monoclinic GeSi₂N₄ (Pm, no. 6), uniaxial strain ∥ [001]: -0.8%
functional: SevenNet-0+D3(BJ) (machine-learned potential)
strain-induced change in total energy: 0.545 meV/atom
tension-positive uniaxial stress: -1.965 GPa

tetragonal zircon bismuth vanadium tetraoxide
functional: DFT-r2SCAN
ρ: 6.26 g/cm3
signed distance to the hull of all other phases (positive above): -64 meV/atom
cohesive energy per atom: 5.17 eV per atom
observed: density = 6.25 g/cm³ (dreyerite, X-ray)

Li2BeF4 (R-3)
functional: r2SCAN+rVV10
static dielectric constant: 4.0

tetragonal manganese(III) orthophosphate (MnPO₄) (I4̄, no. 82)
functional: r2SCAN+U
ΔEf: -2.26 eV per atom

rhombohedral BiSbO₃ (R3̄, no. 148)
functional: DFT-PBEsol
directional harmonic mean hole mass ⟨1/mh*⟩⁻¹: 1.251 mₑ

A15 Zr3Sn (Pm-3n)
functional: DFT-PBE
magnetic moment per atom: 0.00 μB per atom

tetragonal manganese(IV) fluoride (MnF₄) (I4₁md, no. 109), element: Li
functional: r2SCANh
mean binding energy of lithium in the interstices: 5.48 eV per atom
V_avg for Li intercalation: 5.48 V
relative volume change on filling with lithium: 11.2 %
lithium atoms accommodated per host formula unit: 0.5
calculated band gap after filling with lithium: 2.73 eV
average lithium insertion voltage: 5.48 V

rhombohedral InGaNSb (R3m, no. 160), (0001) in-plane biaxial strain of +2%
functional: DFT-PBE
density of states within about 0.2 eV of the Fermi energy: 0.185 states/eV per atom
half-trace of the in-plane stress tensor (compression negative): 2.325 GPa

LiVSi2O6 (P21/c)
functional: r2SCAN+U
K0: 103 GPa

trigonal Sm₂O₂Se (P3̄m1, no. 164)
functional: DFT-r2SCAN
volume per atom: 18.7 A^3/atom
observed: volume = 18.36 Å³/atom (diffraction)

LiScO2 (I41/amd)
functional: DFT-r2SCAN
ρ: 3.44 g/cm3
signed distance to the hull of all other phases (positive above): -68 meV/atom

Tl4BaV2O8 (Cmc21)
functional: DFT-r2SCAN
ΔEf: -2.08 eV per atom

AgCuAl3 (P3m1)
functional: AM05
density of states within about 0.2 eV of the Fermi energy: 0.283 states/eV per atom

tetragonal Ta₂S (P4/nmm, no. 129)
functional: r2SCAN+rVV10
volume per atom: 16.9 A^3/atom
observed: Ta2S (Pbcm): volume = 17.35 Å³/atom (diffraction)

rhombohedral InGaS₃ (R3c, no. 161)
functional: GW (G₀W₀@PBEsol)
calculated lowest direct bandgap: 1.080 eV
observed: InGaS3 (P61): band gap = 2.73 eV (imaging spectroscopic ellipsometry)

MgGeO2 (R-3m)
functional: PET-OMAD-S (machine-learned potential)
lowest optical phonon frequency at Γ (imaginary shown as negative): -88.12 cm-1